DFT results

formula & space group & case & functional & remark & result & expt. \\
\hline
NaLi2Co3O6 & C2/m & - & GGA-PBEsol & - & transverse wave speed c_T in a polycrystalline solid 4.228 km s⁻¹; Debye temperature from elastic constants 687.2 K & - \\
ZnGeBr6 & R3 & sheet, 1 layer & PBE+D3(BJ) & - & energy of cleavage 0.20 J/m2 & - \\
Al2Fe3Ti2 & P6/mmm, hexagonal & - & GGA-PBE & - & ΔE_f -0.25 eV per atom & - \\
MnN3Nb3 & Pm-3m, cubic & - & r2SCAN meta-GGA & - & theoretical density 7.64 g/cc; energy above the convex hull of competing phases 195 meV/atom; cohesive energy 6.22 eV per atom; Fermi-level density of states 0.27 per eV per atom & - \\
Al2NaNbO6 & P4mm, tetragonal & - & DFT-LDA & doubtful: it relaxed to a cell whose proportions differ from the given one's by over 8% & ΔE_f -2.61 eV per atom & - \\
CoFeN2 & I-42d, tetragonal & - & r2SCAN meta-GGA & - & largest site-resolved magnetic moment 2.67 μB; saturation magnetisation μ_0M_s 0.00 T; spin polarization ratio at the Fermi energy (absolute value) 0.0 % & - \\
Al2SeTe(0001) slab & P-3m1, trigonal & - & r²SCAN+rVV10 & - & surface ionization potential (same functional as the slab calculation) 5.25 eV; surface electron affinity calculated with the slab's functional 3.97 eV & - \\
Be2Sc & Fd-3m, cubic & - & r2SCAN meta-GGA & - & bulk modulus B 93 GPa & - \\
Co3Li5N3 & P-62m, hexagonal & - & r2SCAN meta-GGA & - & largest site-resolved magnetic moment 1.70 μB; saturation magnetisation μ_0M_s 0.00 T; spin polarization ratio at the Fermi energy (absolute value) 0.0 %; E(lowest non-FM order) − E(FM) -412 meV per magnetic atom & - \\
rhodochrosite (MnCO3) & R-3c & neutral Mn vacancy, 40-atom cell & GGA-PBE & - & total magnetic moment per cell 3 μB; highest spin moment of any atom 4.397 μB & - \\
CaPd2Si2(101) slab & I4/mmm, tetragonal & - & r2SCAN meta-GGA & - & specific surface energy 1.28 J/m2 & - \\
Th6IrIn2 & I4/m & - & GGA-PBE & - & ΔE_f -0.32 eV per atom & - \\
trirutile-type lithium hexafluorogermanate & - & - & r²SCAN+rVV10 & - & average volume per atom 9.9 Å³/atom & Li2GeF6 (P321): volume = 10.48 Å³/atom (diffraction) \\
La2O2P & Cmce, orthorhombic & - & r2SCAN meta-GGA & - & average volume per atom 22.2 Å³/atom & - \\
AgHgO4V & C2, monoclinic & - & r²SCAN+rVV10 & - & ΔE_f -1.45 eV per atom & - \\
CdI4Mn & C2/m, monoclinic & - & r²SCAN+U+rVV10 & - & theoretical density 5.34 g/cc; energy above the convex hull of competing phases 3 meV/atom & - \\
Be4NaO7Ta & F-43m, cubic & - & r2SCAN meta-GGA & - & high-frequency dielectric constant 3.49; lowest Γ-point optical vibrational wavenumber 132 cm^-1; highest phonon frequency at Γ with the non-analytical term correction 997 cm^-1 & - \\
C4HfSi3 & R3m, rhombohedral & - & GGA-PBE & - & theoretical density 5.71 g/cc; energy above the convex hull of competing phases 276 meV/atom; cohesive energy 6.55 eV per atom & - \\
BaCa3Hf2O9 & Pmc21, orthorhombic & - & r2SCAN meta-GGA & - & ΔE_f -3.23 eV per atom & - \\
AgCu2NaSe2 & P4mm, tetragonal & - & r2SCAN meta-GGA & - & ΔE_f -0.41 eV per atom & - \\
AlGaInP3 & P3m1, trigonal & +2.25% (11-20) biaxial strain & HSE06@PBE & - & calculated smallest direct gap 1.716 eV & - \\
MoS2 & C2/m & - & r²SCAN+rVV10 & - & theoretical density 4.91 g/cc; energy above the convex hull of competing phases 181 meV/atom; cohesive energy 4.86 eV per atom; Fermi-level density of states 0.35 per eV per atom & MoS2 (hexagonal, molybdenite, P63/mmc): density = 5.06 g/cm³ (288 K); MoS2 (molybdenite-2H, P63/mmc): cohesive energy = 1488.1 kJ/mol (298 K, enthalpy of atomisation from thermochemical data) \\
CN2Zr3 & I4/mmm, tetragonal & - & PET-OMat-S (machine-learned potential) & - & softest optical mode frequency at q = 0 (negative if unstable) 171.1 cm^-1 & - \\
CoF6K2Mg & Fm-3m, cubic & - & r²SCAN+U & - & average volume per atom 13.0 Å³/atom & - \\
F7Hg2Sb & C2/m, monoclinic & - & r²SCAN+D4 & - & theoretical density 5.22 g/cc; energy above the convex hull of competing phases 11 meV/atom & - \\
monoclinic double perovskite MnO6Sr2Te & - & - & r2SCAN meta-GGA & - & theoretical density 5.82 g/cc; energy above the convex hull of competing phases 40 meV/atom; cohesive energy 4.94 eV per atom & - \\
Ru2Al3 & I4/mmm & - & r2SCAN meta-GGA & - & average volume per atom 13.5 Å³/atom & - \\
NaMnFeF7 & C2/c & - & r²SCAN+U & - & largest site-resolved magnetic moment 4.03 μB; saturation magnetisation μ_0M_s 0.00 T; E(lowest non-FM order) − E(FM) -26.6 meV per magnetic atom & - \\
wurtzite zinc selenide & P63mc, hexagonal & - & Stillinger-Weber (force field) & - & average volume per atom 22.8 Å³/atom & volume = 22.39 Å³/atom (diffraction) \\
cubic Ag2O & Pn-3m & P substituting for O, 1 in 8 & LAK & doubtful: it includes the strain energy of another functional's geometry & energy of substitution 2.06 eV & - \\
Hf5NSi3 & P63/mcm, hexagonal & - & PBEsol, quasi-harmonic to first order & - & direction-averaged linear CTE at 300 K from PBEsol 7.5 ppm/K; PBEsol mean coefficient of linear thermal expansion (CLTE) between 300 and 1000 K 8.2 ppm/K; mode-averaged Grüneisen parameter at 300 K calculated with the PBEsol functional 1.64; isochoric thermal pressure coefficient at 300 K calculated with the PBEsol functional 3.82 MPa/K & - \\
Cd2Fe2Mn5S10 & P1, triclinic & - & r²SCAN+rVV10 & - & largest site-resolved magnetic moment 4.13 μB; saturation magnetisation μ_0M_s 0.42 T; E(lowest non-FM order) − E(FM) -299.3 meV per magnetic atom & - \\